Simulation summary

Al$_3$BMo$_8$ (space group #89) was studied in PBEsol+DMFT, where its electronic specific heat coefficient equals 24.64 mJ/(mol K²).
Within DFT (r2SCAN), BiS$_6$Sc$_3$ (space group #11) is found to have a constant-volume heat capacity at 50 K of 50 J/(mol K), a constant-volume heat capacity at 100 K of 130 J/(mol K), a constant-volume heat capacity at 200 K of 205 J/(mol K), a constant-volume heat capacity at 298 K of 227 J/(mol K), a constant-volume heat capacity at 600 K of 244 J/(mol K) and a constant-volume heat capacity at 1000 K of 247 J/(mol K).
ClCsO$_4$ (space group #173) was studied in a learned potential, harmonic, at constant volume, on a structure that the potential relaxed and DFT didn't, where its harmonic vibrational heat capacity at T = 298 K using a machine-learning force field (MLFF) equals 102.0 J/(mol K). When ClCsO4 (Pnma) is measured, the heat capacity is 108.3 J/(mol K) (298.15 K, evaluated compilation).
Within PBEsol + SOC, LaTe$_3$ (space group #63) is found to have a superconducting gap Δ of 0.11 meV, a λ$_L$ of 44 nm, a superconducting coherence length of 1700 nm, an electronic heat capacity coefficient renormalised by electron-phonon coupling of 3.1 mJ/(K² mol of formula units), an electronic density of states N(E$_F$) for both spin directions of 0.22 per eV per atom and a Drude plasma energy of 5.4 eV. Experiment gives it a Sommerfeld coefficient of 1.1 mJ/(mol K²) (with the Fermi surface partly gapped by charge-density waves, from 1.9 to 3.7 K, from the heat capacity, on a single crystal).
CoPt(10$\bar{1}$0) surface (space group #164) (t$_{film}$ = 4.6 Å) was studied in PBEsol+DMFT (remark: doubtful: the cells may differ in a second way, such as a distortion that only some of them made, so their differences needn't come from the stated change), where its electronic specific heat coefficient equals 44.86 mJ/(mol K²).
Sr2NiCuN (space group P4/mmm) was studied in DFT (r2SCAN), where its formation energy relative to the convex hull equals 83 meV atom⁻¹, its atomization energy per atom equals 3.72 eV atom⁻¹, its total DOS at the Fermi energy equals 0.47 per eV per atom, its γ$_{bare}$ equals 5.60 mJ/(mol K²) and its density ρ equals 5.09 g/cm^3.
Ca$_2$O$_6$WZr (space group #14) was studied in r2SCAN+U, where its phonon entropy S$_{ph}$(50 K) equals 10 J/(mol K), its phonon entropy S$_{ph}$(100 K) equals 47 J/(mol K), its phonon entropy S$_{ph}$(200 K) equals 132 J/(mol K), its phonon entropy S$_{ph}$(298 K) equals 205 J/(mol K), its phonon entropy S$_{ph}$(600 K) equals 358 J/(mol K) and its phonon entropy S$_{ph}$(1000 K) equals 481 J/(mol K).
O$_7$Pt$_2$Y$_2$ (space group #227) was studied in DFT (r2SCAN), where its constant-volume heat capacity at 50 K equals 26 J/(mol K), its constant-volume heat capacity at 100 K equals 78 J/(mol K), its constant-volume heat capacity at 200 K equals 157 J/(mol K), its constant-volume heat capacity at 298 K equals 205 J/(mol K), its constant-volume heat capacity at 600 K equals 253 J/(mol K) and its constant-volume heat capacity at 1000 K equals 266 J/(mol K).
Within DFT (r2SCAN), TiNbZnSn (space group Pmmm) is found to have a formation energy relative to the convex hull of 77 meV atom⁻¹, an atomization energy per atom of 4.20 eV atom⁻¹, a total DOS at the Fermi energy of 0.48 per eV per atom, a γ$_{bare}$ of 4.52 mJ/(mol K²), a density ρ of 7.79 g/cm^3 and a heat of formation with spin-orbit effects included of -0.235 eV atom⁻¹.
O$_6$RuTe$_2$ (space group #14) was studied in DFT (r2SCAN), where its phonon entropy S$_{ph}$(50 K) equals 23.4 J/(mol K), its phonon entropy S$_{ph}$(100 K) equals 62.1 J/(mol K), its phonon entropy S$_{ph}$(200 K) equals 134.1 J/(mol K), its phonon entropy S$_{ph}$(298 K) equals 195.3 J/(mol K), its phonon entropy S$_{ph}$(600 K) equals 328.5 J/(mol K) and its phonon entropy S$_{ph}$(1000 K) equals 437.4 J/(mol K).
Within DFT (r2SCAN), CuMn$_2$Pt$_9$ (space group #123) is found to have a formation energy relative to the convex hull of 3 meV atom⁻¹, an atomization energy per atom of 5.51 eV atom⁻¹, a total DOS at the Fermi energy of 0.82 per eV per atom, a γ$_{bare}$ of 23.2 mJ/(mol K²), a density ρ of 18.07 g/cm^3 and a heat of formation with spin-orbit effects included of -0.366 eV atom⁻¹.
Mo4RhB4 (space group C2/m) was studied in PET-MAD, harmonic, on a structure that the potential relaxed and DFT didn't, where its ω$_{upper}$/ω$_{lower}$ of the lowest phonon gap (MLIP, 1 if none) equals 1.53, its vibrational zero-point energy calculated with a machine learning force field equals 63.7 meV atom⁻¹ and its harmonic lattice entropy at 298 K from ML force field phonons equals 178.2 J/(mol K).
CuMgInTe3 (space group Cm) was studied in r2SCAN+rVV10, where its constant-volume heat capacity at 50 K equals 65.4 J/(mol K), its constant-volume heat capacity at 100 K equals 109.8 J/(mol K), its constant-volume heat capacity at 200 K equals 136.8 J/(mol K), its constant-volume heat capacity at 298 K equals 143.4 J/(mol K), its constant-volume heat capacity at 600 K equals 148.2 J/(mol K) and its constant-volume heat capacity at 1000 K equals 148.8 J/(mol K).
Within PBEsol+DMFT, LaNiSb (space group P63/mmc) (+1.2% biaxial strain in the (10-10) plane) is found to have an electronic specific heat coefficient of 3.840 mJ/(mol K²).
CuIn$_2$Pd$_4$Sr (space group #166) was studied in DFT (r2SCAN), where its formation energy relative to the convex hull equals 75 meV atom⁻¹, its atomization energy per atom equals 3.88 eV atom⁻¹, its total DOS at the Fermi energy equals 0.45 per eV per atom, its γ$_{bare}$ equals 8.56 mJ/(mol K²) and its density ρ equals 8.62 g/cm^3.
Within r2SCAN+U, Cl$_{18}$Nb$_6$Rb$_2$V (space group #148) is found to have a constant-volume heat capacity at 50 K of 167 J/(mol K), a constant-volume heat capacity at 100 K of 383 J/(mol K), a constant-volume heat capacity at 200 K of 564 J/(mol K), a constant-volume heat capacity at 298 K of 621 J/(mol K), a constant-volume heat capacity at 600 K of 659 J/(mol K) and a constant-volume heat capacity at 1000 K of 670 J/(mol K).
Within r2SCAN+rVV10, SiGeTiBaO$_x$ glass (Si:Ge:Ti:Ba = 50:22:22:6) (remark: a learned potential made the glass) is found to have a vibrational entropy at 300 K of 2.04 k_B per atom and an energy of zero-point motion of 89.9 meV atom⁻¹.
Se$_2$Ti$_9$ (space group #55) was studied in DFT (r2SCAN), where its formation energy relative to the convex hull equals 8 meV atom⁻¹, its atomization energy per atom equals 4.80 eV atom⁻¹, its total DOS at the Fermi energy equals 0.79 per eV per atom, its γ$_{bare}$ equals 20.6 mJ/(mol K²) and its density ρ equals 5.33 g/cm^3.
MgAl2O4 spinel (space group Fd-3m) was studied in r2SCAN, quasi-harmonic to first order, at constant pressure, with the electrons' part, if any, where its heat capacity at constant pressure at 300 K (r2SCAN) equals 116.2 J/(mol K). In the lab, it shows a heat capacity of 115.94 J/(mol K) (spinel, 298 K).
O$_{12}$SbTm$_6$ (space group #148) was studied in DFT (r2SCAN), where its formation energy relative to the convex hull equals 19 meV atom⁻¹, its total DOS at the Fermi energy equals 0.41 per eV per atom, its γ$_{bare}$ equals 18.2 mJ/(mol K²), its density ρ equals 9.02 g/cm^3, its net moment of the non-4f electrons equals 1 μB per formula unit and its heat of formation with spin-orbit effects included equals -3.477 eV atom⁻¹.
GaInO$_4$Zn (space group #160) was studied in r2SCAN, harmonic, where its vibrational entropy S$_{vib}$ at 298 K (r2SCAN) equals 136.5 J/(mol K), its largest vibrational wavenumber at the Brillouin-zone centre (r2SCAN, LO shift omitted) equals 648 cm⁻¹, its r2SCAN imaginary soft-mode frequency (most negative value, 0 if none) equals 0 cm⁻¹, its r2SCAN wavenumber of the lowest Γ-point optical phonon (negative when imaginary) equals 90 cm⁻¹, its r2SCAN phonon frequency averaged over all modes equals 346 cm⁻¹ and its zero-point energy (r2SCAN) equals 64.3 meV atom⁻¹.
Ir$_2$La$_8$Pt$_3$ (space group #12) was studied in DFT (r2SCAN), where its formation energy relative to the convex hull equals 29 meV atom⁻¹, its atomization energy per atom equals 5.72 eV atom⁻¹, its total DOS at the Fermi energy equals 0.78 per eV per atom, its γ$_{bare}$ equals 23.9 mJ/(mol K²), its density ρ equals 8.13 g/cm^3 and its heat of formation with spin-orbit effects included equals -0.861 eV atom⁻¹.
AuSc$_3$Zn$_2$ (space group #164) was studied in DFT (r2SCAN), where its formation energy relative to the convex hull equals 5 meV atom⁻¹, its atomization energy per atom equals 3.64 eV atom⁻¹, its total DOS at the Fermi energy equals 0.63 per eV per atom, its γ$_{bare}$ equals 8.94 mJ/(mol K²), its density ρ equals 6.82 g/cm^3 and its heat of formation with spin-orbit effects included equals -0.581 eV atom⁻¹.
Within DFT (r2SCAN), YTiO3F (space group C2/m) is found to have a phonon entropy S$_{ph}$(50 K) of 6.6 J/(mol K), a phonon entropy S$_{ph}$(100 K) of 27.0 J/(mol K), a phonon entropy S$_{ph}$(200 K) of 75.0 J/(mol K), a phonon entropy S$_{ph}$(298 K) of 117.0 J/(mol K), a phonon entropy S$_{ph}$(600 K) of 207.6 J/(mol K) and a phonon entropy S$_{ph}$(1000 K) of 280.2 J/(mol K).